With hybrid DFT (HSE06), we obtain for spinel Ni3Se4 (under biaxial strain of +1.5% in the (001) plane, other dimensions fixed) a calculated VBM–CBM gap of 0.00 eV. As measured, unstrained Ni3Se4 (C2/m) has a band gap of 0 eV (metallic, no gap).